[LDA] cubic lithium iodide (LiI) (Fm3̄m): Poisson's ratio (Hill) = 0.229, speed of sound (longitudinal, polycrystalline) = 3.275 km/s, S-wave velocity of the polycrystalline material = 1.942 km/s, θ_D from elastic constants = 220.6 K; vs expt.: Poisson's ratio = 0.261 (rock salt, single crystal, 295 K, Hill average of single-crystal constants, ultrasonic pulse), longitudinal speed of sound = 2.844 km/s (NaCl structure, polycrystal, derived from elastic constants and density, VRH average), transverse speed of sound = 1.608 km/s (isotropic speed), Debye temperature = 200.5 K (calorimetric, low-temperature heat capacity)